Calculations on barium zinc fluoride (BaZnF$_4$) (space group I4/mcm) with DFT (r2SCAN) yield an E$_{hull}$ of 104 meV atom⁻¹, a cohesive energy of 4.48 eV atom⁻¹ and a density of 4.68 g/cm3.
With DFT (r2SCAN), we obtain for TiNb$_6$Rh (space group Cmmm) a Ti 3d contribution to N(E$_F$) in states per eV per Ti atom of 1.55, a Nb 4d contribution to N(E$_F$) in states per eV per Nb atom of 0.87 and a Rh 4d contribution to N(E$_F$) in states per eV per Rh atom of 0.42.
Calculations on Pb$_3$Sn(100) (space group P-4m2) with DFT (r2SCAN) yield a surface energy per unit area of 0.41 J m⁻².
In the lab, CoPdO2 (R-3m) shows a plasma energy of 4.09 eV (single crystal, in the basal plane, Drude fit to the optical conductivity). Calculations on palladium cobaltate delafossite with DFT (r2SCAN) yield a plasma frequency ω$_p$ of 3.8 eV, a Fermi-surface rms of the electron group velocity of 0.67 ×10⁶ m/s, a N(E$_F$) for both spins of 0.12 per eV per atom, an EPC constant λ of 0.06, an electron–phonon transport coupling constant λ$_{tr}$ of 0.07 and a λ$_{tr}$-weighted median phonon energy of 18 meV.
Calculations on Al$_2$Ge$_2$O$_7$ (space group P2$_1$/c) with DFT (r2SCAN) yield a stiffness matrix element C$_{11}$ of 255 GPa, a stiffness matrix element C$_{12}$ of 118 GPa, a stiffness matrix element C$_{13}$ of 85.1 GPa, a stiffness matrix element C$_{22}$ of 208 GPa, a stiffness matrix element C$_{23}$ of 69.1 GPa and a stiffness matrix element C$_{33}$ of 220 GPa.
With r2SCAN+rVV10, we obtain for Au$_3$TaTe$_4$ (space group P-43m) a ΔE$_f$ of -0.19 eV atom⁻¹.
Calculations on Ag$_2$BeSiS$_4$ (space group I-4) with AFQMC on the volume (with the RPA's size correction) yield an AFQMC bulk modulus of 77.6 GPa, an AFQMC equilibrium volume of 18.95 Å3/atom and a volume correction ΔV/V from AFQMC of -0.8 %.
With DFT (r2SCAN), we obtain for Cd$_3$Pt$_4$Li (space group I4/mmm) (on the lattice of Cd3Pt4In) a mean nearest-neighbour (NN) spacing of 2.842 Å and an average of the 12 shortest interatomic distances from the Li site of 2.885 Å.
Calculations on Ruddlesden–Popper Li$_2$SrTa$_2$O$_7$ (space group Cmcm) (at 300 K) with DFT (r2SCAN) yield a κ$_L$ of 4.3 W/m·K, an isotopically pure lattice thermal conductivity of 4.3 W/m·K, a κ$_{ph}$ with boundary scattering for 100 nm grains of 3.5 W/m·K, a lattice thermal diffusivity of 1.6 mm²/s, a volumetric heat capacity at constant volume of 2.74 MJ/(m³ K) and a specific-heat-weighted anharmonic phonon linewidth in percent of frequency of 3.9.
Calculations on ZnPbO3 (space group R32) with rMS-RPBEl yield a cell volume per atom of 12.9 Å3/atom.
With r2SCAN+rVV10, we obtain for Ba5Te4Se (space group Immm) a cell volume per atom of 41.7 Å3/atom.
Calculations on Ag$_3$Zn$_2$Al (space group P4/mmm) with DFT (r2SCAN) (remark: metallic, and in good metals electrons carry most of the heat) yield a Pugh's ductility index (B/G) of 3.69, a longitudinal wave speed c$_L$ of 4.20 km s⁻¹, a shear sound velocity of 1.87 km s⁻¹, a mean sound speed of 2.11 km s⁻¹, a characteristic Debye temperature Θ of 251 K and a theoretical minimum κ$_L$ of 0.71 W/m·K.
With mBEEF, we obtain for In$_2$Al$_2$P$_3$As (space group P-4m2) (+3% uniaxial strain along [110]) a cell volume per atom of 23.8 Å3/atom.
With DFT (r2SCAN), we obtain for BaCuScTe$_3$ (space group Cmcm) an average static dielectric constant of 18.9, a mean polar optical phonon energy of 22 meV and an average phonon energy ⟨ħω⟩ of 14 meV.
With DFT (r2SCAN), we obtain for Ag2ZnSiSe3S (space group Pmn21) a ΔE$_f$ of -0.50 eV atom⁻¹.
Calculations on Zr$_2$In$_9$ (space group P-3m1) with DFT (r2SCAN) yield a bulk modulus B of 62 GPa.